## PuBe13 (NaZn13 type, Fm-3c, Z = 8, Pu-rich, X-ray diffraction)
Measured results
unit cell volume: 1086 Å³

## Bi2Pt (pyrite type, Pa-3, 12 atoms per cell)
Measured results
unit cell volume: 298.1 Å³

## LiAlO2 (γ, P41212, Z = 4)
Measured results
unit cell volume: 167.5 Å³

## In2Bi (C7, P63/mmc, 6 atoms per cell)
Measured results
unit cell volume: 172.1 Å³

## RhPSe (pyrite type, P213, 12 atoms per cell, 298 K, ordered)
Measured results
unit cell volume: 194.6 Å³

## Sc6Ni16Si7 (Mg6Cu16Si7 type, Fm-3m, 116 atoms per cell)
Measured results
unit cell volume: 1493 Å³

## Cu2ZnGeSe4 (I-4, 16 atoms per cell, 295 K, neutron powder Rietveld refinement)
Measured results
unit cell volume: 347.4 Å³

## LiCoPO4 (Pnma, 28 atoms per cell, 298 K, diffraction)
Measured results
unit cell volume: 282.5 Å³